Formula  Space group  System  measured  Theory  Remark  Result
CaYCo  C2/m, No. 12  -  -  DFT-r2SCAN  -  EFG V_zz (Ca) -2.89 ×10²¹ V/m²; calcium electric field gradient (EFG) asymmetry parameter 0.80; Ca NQCC (absolute value) 2.85 MHz; highest Ca NQR frequency 0.569 MHz; EFG V_zz (Y) 3.30 ×10²¹ V/m²; yttrium electric field gradient (EFG) asymmetry parameter 0.09
B19 TiPt  -  uniaxial [010] strain of +4.5%  -  MEAM (force field)  -  energy difference ΔE with respect to the unstrained lattice 10.27 meV per atom; uniaxial stress σ (positive in tension) 3.838 GPa
CsIrP  P4/nmm, No. 129  -  -  r2SCAN+rVV10  -  optical reflectivity R at 450 nm 36 %; optical reflectivity R at 550 nm 25 %; optical reflectivity R at 633 nm 25 %; optical reflectivity R at 650 nm 26 %
Ca6STeSe4  C2/m, No. 12  -  -  AM05  doubtful  electron effective mass m* 0.39 m_e
CuCo2Cl6  C2/c  -  -  DFT-HSE06  -  theoretical energy gap 2.38 eV
K3AgO2  Ibam  -  -  DFT-r2SCAN  -  nearest-neighbour bond length d(Ag–O) 2.09 angstrom; nearest-neighbour bond length d(K–O) 2.63 angstrom
NaCl-type indium monoarsenide  -  uniaxial [110] strain of -4.5%  unstrained InAs (F-43m): volume 27.79 Å³/atom (diffraction)  GFN1-xTB (tight binding)  -  volume per atom 19.4 Å3/atom
interface of BiAl0.5Sc0.5O3 with Ca0.5Pb0.5TiO3 (substrate: LaAlO3(001))  -  -  -  a dielectric-dependent hybrid + SOC  -  valence-band offset (first layer minus the second layer) -0.604 eV; theoretical E_g(first layer) 3.278 eV; theoretical E_g(second layer) 2.054 eV
Hf3Co4Zn  R-3m  -  -  DFT-r2SCAN  -  unscreened Drude plasma energy 3.60 eV; energy of the lowest plasmon mode 15.00 eV; α_s (opaque sample) 49 %; luminous transmittance of a 10 nm thick film 23 %; spectral width of the indefinite-permittivity range 0.00 eV; ⟨ε_2^inter⟩ (800–2500 nm) 21
TlGeIO6  P312, No. 149  -  -  DFT-r2SCAN  -  electron DOS effective mass 0.46 m_e; conduction-band effective DOS at room temperature 7.8e+18 cm⁻³; energy of the next conduction band above the lowest one 3.37 eV; hole effective mass 0.84 m_e; density-of-states mass m_d* for holes 1.5 m_e; N_V (300 K) 4.5e+19 cm⁻³
Y2NiRuO6  P21/c, No. 14  T = 600 K  -  r2SCAN+U  -  κ_L 3.4 W/mK; κ_L (isotopically pure) 3.4 W/mK; κ_lat (grain size 100 nm) 2.8 W/mK; thermal diffusivity α (lattice only) 0.99 mm²/s; heat capacity at constant volume (C_v) 3.44 MJ/(m³ K); mode-heat-capacity-weighted average anharmonic linewidth as a percentage of frequency 4.2
GaSiSe3  R-3, No. 148  -  -  rev-vdW-DF2  -  net magnetization 0.00 μB per atom
Ti3PdAl4  P4/mmm, No. 123  -  -  DFT-r2SCAN  -  optical absorption per unit volume of a small spherical particle in water between 400 and 700 nm 17 μm²/μm³; optical absorption per unit volume of a small spherical particle in water between 700 and 1350 nm 5.7 μm²/μm³
Ga2TeS  P63mc, No. 186  -  -  G0W0 from r2SCAN (with r2SCAN's spin-orbit coupling added)  -  theoretical minimum direct band gap (G0W0+SOC) 1.45 eV; theoretical minimum direct gap minus fundamental gap from G0W0 with spin-orbit coupling 0.00 eV
BaLaAgTe2Se  Cmcm, No. 63  -  -  HSE06 + SOC  -  ratio of a-axis electrical conductivity to relaxation time at 900 K without doping 0.0010 ×10¹⁸ per Ω m s; b-axis electrical conductivity per relaxation time σ/τ of the undoped material at 900 K 0.00067 ×10¹⁸ per Ω m s; undoped conductivity σ along lattice vector c divided by scattering time τ at 900 K 0.00029 ×10¹⁸ per Ω m s
Mg2GaSn  P4/mmm, No. 123  -  -  DFT-r2SCAN  -  DOS at E_F 0.35 per eV per atom